Calculated properties

interface between Si2Y2O7 and 4H-SiC; r²SCAN with hybrid band edges (remark: a learned potential made the glass); hole barrier height: 2.73 eV
W2Mo (space group Cmcm, No. 63); MACE-MPA-0 (machine-learned potential); lowest zone-centre optic mode frequency (negative when imaginary): 120.0 cm⁻¹
cubic perovskite strontium germanate, (211)-oriented surface, outermost layer half a layer of O, subsurface SrGeO; r2SCAN meta-GGA; calculated surface band gap: 0.95 eV
Fm-3m Ag(110) on P21/c As2Se3(010); r²SCAN+rVV10 (remark: this method failed a lab check: work of separation); ideal work of separation (W_sep): 0.802 J/m^2
Pd2BiSb (space group P-6m2, No. 187), (10-11)-oriented surface; r²SCAN+rVV10; surface energy per unit area: 0.99 J/m^2
neptunium sesquisulfide (Np2S3) (space group Pnma, No. 62); r2SCAN meta-GGA; Np 6d orbital occupancy per atom: 2.0; Np 5f orbital occupancy per atom: 4.2; mean energy of the filled neptunium 5f states measured from the Fermi level: -0.85 eV; S 3p orbital occupancy per atom: 4.5; mean energy of the filled sulfur 3p states measured from the Fermi level: -3.58 eV
La3Bi2S (space group P-3m1, No. 164); r²SCAN+rVV10; free-carrier plasma frequency: 2.70 eV; RMS Fermi velocity: 4.88 ×10⁵ m/s; bulk resistivity × electron mean free path: 33.9 ×10⁻¹⁶ Ω m²; minimum plasma energy ħω_p: 2.08 eV; maximum Drude plasma frequency: 2.96 eV; resistivity × MFP along the best axis: 28.6 ×10⁻¹⁶ Ω m²
calcium amidoborane (CaB2N2H10) (space group C2, No. 5); r²SCAN+rVV10; valence-band hole effective mass at an angle of 18° to a: 1.0 mₑ; mh* (18° from c*): 4.2 mₑ; mh* along b: 4.5 mₑ
SrLa2Pt9 (space group R-3m, No. 166); r2SCAN meta-GGA; Vzz at the Sr nucleus: 9.94 ×10²¹ V/m²; asymmetry parameter η of the Sr EFG tensor: 0.00; absolute value of the nuclear quadrupole coupling constant of strontium: 73.3 MHz; Sr NQR frequency ν_NQR (highest line): 12.2 MHz; Vzz at the La nucleus: 1.99 ×10²¹ V/m²; asymmetry parameter η of the La EFG tensor: 0.00
BaCu2Al2 (space group I4/mmm, No. 139); r2SCAN meta-GGA; Bader volume averaged over Ba sites: 27.3 Å³; Bader volume averaged over Cu sites: 27.6 Å³; Bader volume averaged over Al sites: 12.7 Å³
Ta5N6 (space group P63/mcm, No. 193); r2SCAN meta-GGA; pressure coefficient dω/dp of the highest optical phonon: 3.8 cm-1/GPa; Grüneisen constant of the highest-frequency vibration: 1.74; minimum mode Grüneisen parameter for frequencies at or above 50 cm-1: 0.86; K: 308 GPa [measured: bulk modulus = 287 GPa (powder, synchrotron XRD in a diamond anvil cell to 41 GPa)]
HgGaSe (space group P-6m2); r2SCAN meta-GGA; ρ_calc: 6.884 g/cc; average nearest-neighbour interatomic distance: 2.693 Å; unit-cell parameter a: 3.736 Å; mean distance d_avg of the 4 nearest atoms from the Ga site: 2.490 Å
K2TlNi3F12 (space group R-3m, No. 166); r²SCAN+U; Vzz at the K nucleus: -0.24 ×10²¹ V/m²; asymmetry parameter η of the K EFG tensor: 0.00; absolute value of the nuclear quadrupole coupling constant of potassium: 0.347 MHz; K NQR frequency ν_NQR (highest line): 0.173 MHz; asymmetry parameter η of the Tl EFG tensor: 0.00
CsNaZrCl6 (space group P-31c, No. 163); r²SCAN+rVV10; Cs 5p orbital occupancy per atom: 6.0; occupied Cs 5p band centre relative to the VBM: -5.61 eV; Zr 4d orbital occupancy per atom: 2.3; Cl 3p orbital occupancy per atom: 5.5; occupied Cl 3p band centre relative to the VBM: -1.02 eV
Co2MnFe3(PO4)6 (space group R3, No. 146); r²SCAN+U; Vzz at the Mn nucleus: 1.13 ×10²¹ V/m²; asymmetry parameter η of the Mn EFG tensor: 0.12; absolute value of the nuclear quadrupole coupling constant of manganese: 9.01 MHz; Mn NQR frequency ν_NQR (highest line): 2.69 MHz
Cu6PtO8 (space group Immm, No. 71); r2SCAN meta-GGA; maximum atomic magnetic moment μ_max: 0.58 Bohr magnetons; magnetization: 0.13 T; magnitude of the spin polarisation P at the Fermi energy: 87 %; energy by which FM order is favored over the best competing order: -15 meV per magnetic atom
In2AlGaSe4 (space group P1, No. 1); PET-OMAD-S (machine-learned potential); atomic volume: 25.6 Å^3/atom
Fe4CoNi (space group P-3m1); r2SCAN meta-GGA; magnetization M: 2.33 μ_B/atom
CoRhZrTe6 (space group P21/m, No. 11); r²SCAN+rVV10; atomic volume: 25.5 Å^3/atom
Mn7Co (space group Im-3m, No. 229); r2SCAN meta-GGA; atomic volume: 13.9 Å^3/atom
rubidium hexachlorotitanate (Rb2TiCl6) (space group P-3m1, No. 164), on the lattice of Cs2TiCl6; r2SCAN meta-GGA; lowest zone-centre optic mode frequency (negative when imaginary): 35.86 cm⁻¹; ε∞ (isotropic average): 2.964; long-wavelength index of refraction (isotropic average): 1.722; optical anisotropy Δn (ne − no): -0.017
fcc Au (100) deposited on tetragonal LaOF (001); r²SCAN+rVV10 (remark: this method failed a lab check: work of separation); ideal work of separation (W_sep): 0.569 J/m^2
Tl3Ce3FeSe8 (space group R-3m, No. 166); r²SCAN+rVV10; Vzz at the Tl nucleus: -7.81 ×10²¹ V/m²; asymmetry parameter η of the Tl EFG tensor: 0.08; Vzz at the Fe nucleus: -0.19 ×10²¹ V/m²; asymmetry parameter η of the Fe EFG tensor: 0.00
CeNiRuGe2 (space group P4/nmm, No. 129); r2SCAN meta-GGA; DOS at EF: 0.62 per eV per atom
BaFeB (space group P4/nmm, No. 129); r²SCAN+rVV10; rigidity modulus: 17.9 GPa; Young modulus: 46.3 GPa; ν: 0.30; ρ_calc: 5.11 g/cc; incompressibility K: 36.9 GPa; universal elastic anisotropy index: 18
Ba2InBiO (space group P21/m, No. 11); r²SCAN+rVV10; Ba 5p orbital occupancy per atom: 5.9; occupied Ba 5p band centre relative to the VBM: -13.74 eV; In 5s orbital occupancy per atom: 1.4; occupied In 5s band centre relative to the VBM: -4.86 eV; In 5p orbital occupancy per atom: 1.7; occupied In 5p band centre relative to the VBM: -2.27 eV
Ba4AgAu3Sb4 (space group C2, No. 5); PET-MAD-S 1.6 (machine-learned potential); atomic volume: 31.6 Å^3/atom
Al5As3Se3 (space group Pmm2), at 2 GPa; HSE06 hybrid DFT (remark: doubtful); effective mass of electrons: 0.32 mₑ
MgAlBO4 (space group I-4, No. 82); HSE06 hybrid DFT; calculated minimum direct energy gap: 7.44 eV
CaMg2Au3 (space group P4/mmm, No. 123); HSE12; calculated energy band gap: 0.00 eV
LiBa3RuO6 (space group R-3c, No. 167); r2SCAN meta-GGA; DOS effective mass md* of the conduction band: 16 mₑ; NC (300 K): 1.6e+21 per cm³; splitting between the lowest CB and the next like-spin CB: 0.00 eV; hole effective mass mp*: 16 mₑ; mdh*: 18 mₑ; effective density of states at the valence band edge at room temperature: 1.9e+21 per cm³
InWO (space group P-3, No. 147); r2SCAN meta-GGA; ρ_calc: 10.15 g/cc; energy above the lowest-energy combination of other phases: 103 meV per atom; E_coh: 5.35 eV/atom; density of states at the Fermi level: 0.25 per eV per atom